When Zr2Ni (I4/mcm) is measured, a = 6.509, c = 5.259 Å (303 K, powder XRD) and the density is 7.234 g/cm³ (single crystal, 293 K). When Zr2Ni in I4/mcm is calculated with PBEsol, the lattice parameter a is 6.423 Å, the lattice constant c is 5.145 Å, the theoretical density is 7.546 g/cm^3, the mean nearest-neighbour distance is 2.675 Å, the shortest center-to-vertex distance in the Ni coordination polyhedron is 2.572 Å and the longest Ni–X distance (X = first-shell neighbor) is 2.726 Å.
We ran PET-OMat, Reuss's bound at 300 K, on a structure that the potential relaxed and DFT didn't on Th2MoC2 in C2/m and found that its Reuss bulk modulus at 300 K from a machine-learning interatomic potential is 115.5 GPa.
We ran PBEsol on a neutral As vacancy in SC16 GaAs in Pa-3 (32-atom cell) and found that its mean radial displacement of the defect's first coordination shell (positive outward) is -0.352 Å and its largest displacement magnitude among host-lattice atoms is 0.950 Å.
We ran PBEsol on rocksalt titanium nitride in Fm-3m (uniaxial strain ε = +2.4% along [111]) (remark: without LO-TO splitting) and found that its highest-frequency Γ mode without LO–TO splitting is 525 cm-1.
When Zr2CSb in P63/mmc is calculated with r2SCAN, the solar absorptance α_s (flat surface) is 44 %, the plasmonic figure of merit −ε′/ε″ at 800 nm is 0.03, the reflectivity at 800 nm is 58 %, the T_vis (daylight, 10 nm thick film) is 33 %, the reflectivity difference ΔR between polarisations at λ = 800 nm is 11 points and the ratio of the second-largest to the largest principal plasma energy is 1.
We ran r2SCAN on Li3CoH6 in Fm-3m (no spin) and found that its average volume per atom is 7 Å³/atom.
We ran r2SCAN on CsClO2 in Cmcm and found that its average volume per atom is 23 Å³/atom.
We ran PET-MAD-S 1.6 (machine-learned potential) on AlB2-type niobium diboride (uniaxial strain ε = -2% along [11-20]) (remark: without LO-TO splitting) and found that its highest-frequency Γ mode without LO–TO splitting is 808 cm-1.
We ran HSE06 on antifluorite potassium hexachloroplatinate(IV) and found that its calculated band gap is 3.1 eV.
When KY2NbO6 in Pnnm is calculated with r2SCAN, the average volume per atom is 15 Å³/atom.
We ran r2SCAN on a Pb dopant on an Al site (site 2 of 2) in ScAl3N4 in Pmm2 (1/12 substitution) and found that its total spin magnetic moment of the cell is 1 μ_B and its largest single-site spin moment (m_max) is 0.196 μ_B.
When NaPb2IF4 in P4mm is calculated with HSE06+D3, the enthalpy of formation is -2.2 eV atom⁻¹.
We ran r2SCAN+SOC on tetra-auricupride (AuCu) and found that its N(E) within ~0.2 eV of E_F is 0.306 states/eV per atom and its mean magnitude of the group velocity on the Fermi surface is 10.68 10⁵ m/s.
When MnFeTe2 in Pccm is calculated with r2SCAN+rVV10, the largest atomic magnetic moment is 4.14 μ_B, the saturation magnetic polarisation J_s is 0.00 T and the energy by which FM order is favored over the best competing order is -306.6 meV per magnetic atom.
We ran r2SCAN on TlNbF6 in R-3m and found that its average volume per atom is 17 Å³/atom.
We ran PBE on L12 AgAu3 in Pm-3m and found that its N(E) within ~0.4 eV of E_F is 0.281 states/eV per atom and its mixing enthalpy (reference states: Au and Ag, both in space group Fm-3m) is -40.69 meV/atom.
When Na7Bi3O10 in P-1 is calculated with r2SCAN+D3, the theoretical density is 5.96 g/cm^3 and the E_hull (compound itself excluded from the hull) is 32 meV/atom.
We ran r2SCAN+rVV10 on Ac2SnTe4Se3 in P21/m and found that its enthalpy of formation is -1.3 eV atom⁻¹.
When manganese tribromide in Fddd is calculated with r2SCAN+rVV10, the calculated band gap is 0.7 eV.
When Sr5(AsO4)3Cl in P63/m is calculated with r2SCAN, the high-frequency dielectric constant ε_∞ is 2.98, the min ω_opt(Γ) is 52 cm-1 and the maximum phonon frequency ω_max at Γ (with NAC) is 881 cm-1.
We ran r2SCAN on LiCrVF6 in P-31c and found that its theoretical density is 3.91 g/cm^3, its E_hull (compound itself excluded from the hull) is 15 meV/atom and its cohesive energy is 4.79 eV atom⁻¹.
We ran PBEsol+DMFT at 600 K, paramagnetic on wurtzite cobalt(II) oxide in P63mc (double counting: following, kelvin: 600) and found that its E_g (DMFT, paramagnetic) is 2.5 eV, its maximum persistent local moment μ_loc (one Cartesian component, paramagnetic DMFT) is 2.9 μ_B and its max. local √⟨m_z²⟩ (DMFT) is 2.88 μ_B.
We ran HSE06 on In3P2As in P3m1 (-1.5% (0001) biaxial strain) and found that its calculated band gap is 1.0 eV.
When Sr2MnIrO6 in Cmc21 is calculated with r2SCAN, the theoretical density is 6.95 g/cm^3, the E_hull (compound itself excluded from the hull) is 47 meV/atom and the cohesive energy is 5.29 eV atom⁻¹.